First-principles data

Within r²SCAN, Fe2Pd8Zn in C2/m is found to have a shear modulus of elasticity of 54.2 GPa, an E of 147 GPa, a Poisson coefficient of 0.36, a density ρ of 10.8 g/cm3, a bulk modulus B of 173 GPa and a universal anisotropy of 1.3.
Within r²SCAN, monoclinic CaNiSi in P21/c, no. 14 is found to have a shear modulus of elasticity of 33.1 GPa, an E of 83.8 GPa, a Poisson coefficient of 0.26, a density ρ of 3.79 g/cm3, a bulk modulus B of 57.5 GPa and a universal anisotropy of 0.89.
Zr2Mn3Si4 in P21/c was studied in r²SCAN, where its shear modulus of elasticity equals 84.9 GPa, its E equals 206 GPa, its Poisson coefficient equals 0.21, its density ρ equals 5.73 g/cm3, its bulk modulus B equals 118 GPa and its universal anisotropy equals 0.58.
Within r²SCAN, monoclinic Mg3PtO2(BO3)2 in C2/m, no. 12 is found to have a shear modulus of elasticity of 77.0 GPa, an E of 198 GPa, a Poisson coefficient of 0.29, a density ρ of 5.07 g/cm3, a bulk modulus B of 152 GPa and a universal anisotropy of 0.91.
Ta2C in P-31m was studied in r²SCAN, where its shear modulus of elasticity equals 149 GPa, its E equals 381 GPa, its Poisson coefficient equals 0.28, its density ρ equals 15 g/cm3, its bulk modulus B equals 283 GPa and its universal anisotropy equals 0.12. In the lab, Ta2C (hexagonal) shows a density of 15.1 g/cm³ (298 K).
Within r²SCAN, antipolar orthorhombic hafnium dioxide is found to have a shear modulus of elasticity of 124 GPa, an E of 317 GPa, a Poisson coefficient of 0.28, a density ρ of 10.5 g/cm3, a bulk modulus B of 239 GPa and a universal anisotropy of 0.11. When it is measured, the bulk modulus is 220 GPa (at room temperature, by x-ray diffraction under pressure). When HfO2 (P21/c) is measured, the shear modulus is 109.2 GPa (powder, sonic resonance at room temperature). When HfO2 (phase not stated) is measured, the Young's modulus is 220 GPa and the Poisson's ratio is 0.2. When HfO2 (tetragonal, P42/nmc) is measured, the density is 10.01 g/cm³ (high-temperature phase).
MgPt7 in Fm-3m was studied in r²SCAN, where its shear modulus of elasticity equals 72 GPa and its E equals 196 GPa.
tetragonal Ba2Mg4InSn3 in P-4m2, no. 115 was studied in r²SCAN, where its shear modulus of elasticity equals 20.0 GPa, its E equals 51.7 GPa, its Poisson coefficient equals 0.29, its density ρ equals 4.79 g/cm3 and its B/G equals 2.04.
Within r2SCAN+U, orthorhombic CaV2O4 in C2221, no. 20 is found to have a shear modulus of elasticity of 105 GPa and an E of 265 GPa.
Within r2SCAN+rVV10, orthorhombic Ba7BiSe5 in Cmcm, no. 63 is found to have a shear modulus of elasticity of 18.4 GPa, an E of 46.6 GPa, a Poisson coefficient of 0.27, a density ρ of 5.15 g/cm3, a bulk modulus B of 33.5 GPa and a universal anisotropy of 0.39.
CuMnV4O12 in C2 was studied in r2SCAN+U, where its shear modulus of elasticity equals 29.9 GPa, its E equals 77.5 GPa, its Poisson coefficient equals 0.30, its density ρ equals 3.53 g/cm3, its bulk modulus B equals 62.2 GPa and its universal anisotropy equals 0.31.
Within r²SCAN, tetragonal SrIn6Ga2 in P4/mmm, no. 123 is found to have a shear modulus of elasticity of 7.2 GPa, an E of 20.5 GPa, a Poisson coefficient of 0.42, a density ρ of 6.61 g/cm3, a bulk modulus B of 42.7 GPa and a universal anisotropy of 3.3.
Within r²SCAN, TaCuSi in Pnma is found to have a shear modulus of elasticity of 108 GPa and an E of 276 GPa.
SrAu6Zn6 in Immm was studied in r²SCAN, where its shear modulus of elasticity equals 19.7 GPa, its E equals 55.7 GPa, its Poisson coefficient equals 0.41, its density ρ equals 12.4 g/cm3, its bulk modulus B equals 103 GPa and its universal anisotropy equals 3.0.
triclinic Sc15ZrMo8O48 in P1, no. 1 was studied in r²SCAN, where its shear modulus of elasticity equals 85 GPa and its E equals 221 GPa.
triclinic C26H31NO3 in P1, no. 1 was studied in r2SCAN+rVV10, where its shear modulus of elasticity equals 5.3 GPa, its E equals 14.0 GPa, its Poisson coefficient equals 0.32, its density ρ equals 1.31 g/cm3, its bulk modulus B equals 12.8 GPa and its universal anisotropy equals 1.0.
monoclinic Sc3O3N in P21/m, no. 11 was studied in r²SCAN, where its shear modulus of elasticity equals 105 GPa, its E equals 266 GPa, its Poisson coefficient equals 0.26, its density ρ equals 4.07 g/cm3, its bulk modulus B equals 187 GPa and its universal anisotropy equals 0.49.
monoclinic C10H4O9Sr2 in C2/c, no. 15 was studied in r2SCAN+rVV10, where its shear modulus of elasticity equals 22.9 GPa, its E equals 60.7 GPa, its Poisson coefficient equals 0.33, its density ρ equals 2.80 g/cm3, its bulk modulus B equals 49.1 GPa and its universal anisotropy equals 2.2.
Within r²SCAN, tetragonal CaZnBi2 in P4/nmm, no. 129 is found to have a shear modulus of elasticity of 18 GPa and an E of 47 GPa.
Within r²SCAN, orthorhombic ScMn2 in Cmcm, no. 63 is found to have a shear modulus of elasticity of 60.1 GPa, an E of 139 GPa, a Poisson coefficient of 0.15, a density ρ of 5.12 g/cm3, a bulk modulus B of 66.0 GPa and a universal anisotropy of 0.09.
tetragonal ZrVPt6 in P4/mmm, no. 123 was studied in r²SCAN, where its shear modulus of elasticity equals 107 GPa, its E equals 280 GPa, its Poisson coefficient equals 0.31, its density ρ equals 17.5 g/cm3, its bulk modulus B equals 243 GPa and its universal anisotropy equals 0.36.
tetragonal Na5GdMo4O16 in I41/a, no. 88 was studied in r²SCAN, where its shear modulus of elasticity equals 23.5 GPa, its E equals 61.6 GPa, its Poisson coefficient equals 0.31, its density ρ equals 4.08 g/cm3, its bulk modulus B equals 55.0 GPa and its universal anisotropy equals 0.19.
Within r²SCAN, C14 W2Co3Si is found to have a shear modulus of elasticity of 174 GPa, an E of 441 GPa, a Poisson coefficient of 0.27, a density ρ of 13.4 g/cm3, a bulk modulus B of 315 GPa and a universal anisotropy of 0.06.
Within r²SCAN, MnPd5In2 in Fmmm is found to have a shear modulus of elasticity of 44.0 GPa, an E of 120 GPa, a Poisson coefficient of 0.36, a density ρ of 10.5 g/cm3, a bulk modulus B of 145 GPa and a universal anisotropy of 2.7.